{"formula": "orthorhombic ZnMg2F6", "sg": "Pnnm, No. 58", "case": "at 600 K", "xc": "r²SCAN", "third- to second-order force ratio F_3/F_2 in percent at classical thermal displacements": 29, "4ph percentage of the scattering rate of heat-carrying modes": 12, "percentage contribution of tunneling to thermal conductivity": 23}
{"formula": "non-crystalline Si2N2O", "case": "chlorine interstitial defect, mean over sites", "xc": "HSE", "remark": "this method missed its lab check in oxides; a learned potential made the glass; only 1 of 6 sites gave a value", "E_t − E_V, vertical transition 0 → +1 [eV]": -0.82, "vertical trap depth below the conduction band edge for q = 0 → +1 [eV]": 5.53, "E_t − E_V, vertical transition -1 → 0 [eV]": 0.88, "vertical trap depth below the conduction band edge for q = -1 → 0 [eV]": 3.75}
{"formula": "Cu2ZnSiTe2S2", "sg": "C2", "case": "at 300 K", "xc": "r²SCAN", "a-axis κ_ph within one 100 nm crystallite [W m⁻¹ K⁻¹]": 2.5, "lattice contribution to the thermal conductivity along b within one grain of size 100 nm [W m⁻¹ K⁻¹]": 2.6, "κ_L along c in a single 100 nm grain [W m⁻¹ K⁻¹]": 2.6}
{"formula": "monoclinic Ti8GeSb2", "sg": "C2/m, No. 12", "xc": "r²SCAN", "J_s [T]": 0.059, "spin polarisation at the Fermi level [%]": -8}
{"formula": "orthorhombic Cu3Pd2Co2", "sg": "Imm2, No. 44", "case": "+1% uniaxial strain along [100]", "xc": "HSE", "calculated E_g [eV]": 0.00}
{"formula": "Ca2PN3", "sg": "Cmce", "case": "electrons", "xc": "HSE06 with spin–orbit coupling", "thermopower at 600 K for a doping level of 1e+18 cm⁻³ [μV K⁻¹]": -570, "thermopower at 600 K for a doping level of 1e+19 cm⁻³ [μV K⁻¹]": -375, "thermopower at 600 K for a doping level of 1e+20 cm⁻³ [μV K⁻¹]": -205, "thermopower at 600 K for a doping level of 1e+21 cm⁻³ [μV K⁻¹]": -97}
{"formula": "AlMg on a HfO2 substrate", "xc": "r²SCAN with HSE06 band edges", "remark": "a learned potential made the glass; doubtful", "E_F − E_v at the interface [eV]": 4.437}
{"formula": "BaSi(PO4)2", "sg": "C2/m", "xc": "r²SCAN", "crystal density [g/cm³]": 3.93, "energy relative to competing phases [meV/atom]": -19, "cohesive energy per atom [eV per atom]": 5.85}
{"formula": "trigonal Zn6IrCa2", "sg": "P-3m1, No. 164", "xc": "r²SCAN", "optical dielectric constant (real part, 633 nm)": -10, "imaginary part of the dielectric function at 633 nm": 19}
{"formula": "monoclinic PtPd2Ca8", "sg": "Cm, No. 8", "xc": "r²SCAN", "worst-axis resistivity scaling figure of merit ρ_0 × λ [×10⁻¹⁶ Ω m²]": 40.9}
{"formula": "rhombohedral GaInSc5N7", "sg": "R3m, No. 160", "xc": "r²SCAN", "harmonic mean of the directional hole effective masses [m_0]": 0.643}
{"formula": "monoclinic Si3As2S3", "sg": "C2, No. 5", "xc": "r²SCAN", "ΔH_f [eV per atom]": -0.42}
{"formula": "tetragonal GaNi2Pt", "sg": "I-4m2, No. 119", "xc": "r²SCAN", "remark": "doubtful", "minimum optical phonon frequency ω_min at the Γ point (imaginary modes negative) [1/cm]": -229.9}
{"formula": "orthorhombic Ta2Fe3S8", "sg": "Pbam, No. 55", "xc": "r²SCAN", "crystal density [g/cm³]": 5.20}
{"formula": "monoclinic Nb2CaO6", "sg": "C2/m, No. 12", "case": "(10-1)-oriented surface", "xc": "r²SCAN", "surface ionisation energy [eV]": 7.03}
{"formula": "triclinic C10H7BrClNO", "sg": "P-1, No. 2", "xc": "r²SCAN+rVV10", "single-crystal elastic constant C44 [GPa]": 7.0, "single-crystal elastic constant C55 [GPa]": 10.9, "single-crystal elastic constant C66 [GPa]": 7.1, "single-crystal elastic constant C14 [GPa]": 0.9, "single-crystal elastic constant C15 [GPa]": 2.4, "single-crystal elastic constant C16 [GPa]": 3.3}
{"formula": "3R-GaAgO2", "case": "temperature: 300, carriers: electrons, doping: 19", "xc": "r²SCAN's bands with HSE06's correction to the gap (with spin-orbit coupling)", "calculated E_g (with SOC) [eV]": 2.02, "expt.": "optical gap = 2.4 eV (powder, optical onset)"}
{"formula": "rhombohedral Pd3Mg2Si", "sg": "R-3m, No. 166", "xc": "SCAN+rVV10", "mean density of states in a window of roughly ±0.4 eV centred on E_F [states/eV per atom]": 0.250}
{"formula": "C16H28CoN2O8", "sg": "P-1", "xc": "r²SCAN+rVV10", "EFG V_zz (N) [×10²¹ V/m²]": -8.15, "EFG asymmetry parameter η at the N site": 0.02, "size of the N NMR quadrupolar coupling C_Q [MHz]": 4.03, "highest zero-field quadrupole resonance frequency of the N nuclei [MHz]": 3.04, "EFG V_zz (Co) [×10²¹ V/m²]": 12.7, "EFG asymmetry parameter η at the Co site": 0.81}
{"formula": "tetragonal AlMg2AgSe4", "sg": "I-42m, No. 121", "xc": "r²SCAN+rVV10 and r²SCAN", "single-crystal elastic constant C11 [GPa]": 71.4, "single-crystal elastic constant C12 [GPa]": 49.2, "single-crystal elastic constant C13 [GPa]": 48.9, "single-crystal elastic constant C33 [GPa]": 65.0, "single-crystal elastic constant C44 [GPa]": 24.3, "single-crystal elastic constant C66 [GPa]": 25.3}
{"formula": "Rb4Ce3US8", "sg": "R-3m", "xc": "r²SCAN+rVV10 shifted to the HSE06 gap", "calculated offset of the absorption onset above the band gap [eV]": 0.03, "absorption threshold for vertical transitions at α = 10 μm⁻¹ [eV]": 4.05, "direct contribution to the absorption coefficient at 589 nm [per μm]": 2.6, "maximum theoretical PV efficiency for a 0.5-micrometer-thick absorber (direct absorption only) [%]": 29.0}
{"formula": "monoclinic Ti8Pb8O23", "sg": "Pm, No. 6", "xc": "r²SCAN+U", "hull distance [meV/atom]": 69, "crystal density [g/cm³]": 7.68, "formation energy per atom including spin-orbit coupling [eV per atom]": -2.412}
{"formula": "tetragonal SnSr3O5", "sg": "I4/mcm, No. 140", "xc": "r²SCAN+rVV10", "ΔH_f [eV per atom]": -2.61}
{"formula": "tetragonal NiSb2O6", "sg": "P4_2/mnm, No. 136", "xc": "r²SCAN", "crystal density [g/cm³]": 6.60, "energy relative to competing phases [meV/atom]": -131, "cohesive energy per atom [eV per atom]": 4.50}
{"formula": "Ra2P2S6", "sg": "P31m", "case": "(11-21) surface", "xc": "r²SCAN+rVV10", "surface energy γ [J/m²]": 0.41}
{"formula": "γ-K2CO3", "xc": "r²SCAN", "single-crystal elastic constant C46 [GPa]": -6.5}
{"formula": "RbMgPO4·6H2O", "sg": "Pmn21", "xc": "r²SCAN with spin–orbit coupling", "spin splitting ΔE_VB [meV]": 2, "spin splitting of the conduction band [meV]": 0.00}
{"formula": "monoclinic Cd2PbRb2Se4", "sg": "C2/m, No. 12", "xc": "TASK", "strong-absorption edge at α = 10 × 10⁴ cm⁻¹ [eV]": 3.635, "reflectivity at 589 nm [%]": 16.24, "optical constant n at 589 nm": 2.350, "Im(ñ) at 589 nm": 0.000, "optical constant n at 193 nm": 1.439, "Im(ñ) at 193 nm": 1.128}
{"formula": "BaLa2(TeO6)(O2)", "sg": "P-1", "xc": "HSE", "calculated smallest valence-to-conduction band separation at the same k-point [eV]": 4.46, "calculated E_g (with SOC) [eV]": 4.27, "calculated min. direct gap (incl. SOC) [eV]": 4.46}
{"formula": "ilmenite-type MgSnO3", "sg": "R-3", "xc": "HSE", "calculated smallest valence-to-conduction band separation at the same k-point [eV]": 4.77, "calculated E_g (with SOC) [eV]": 4.56, "expt.": "MgSnO3 (phase not stated): optical gap = 3.38 eV (film, direct allowed, spray-deposited from 1:1 Mg:Sn solution, annealed at 500 C, Tauc plot)"}
{"formula": "orthorhombic TaZn2N3", "sg": "Cmc2_1, No. 36", "xc": "r²SCAN", "minimum Ta–N interatomic distance [Å]": 1.91, "minimum Zn–N interatomic distance [Å]": 2.01}
{"formula": "CoPdO3", "sg": "R-3", "xc": "GGA-PBEsol", "V/N [Å^3/atom]": 9.7}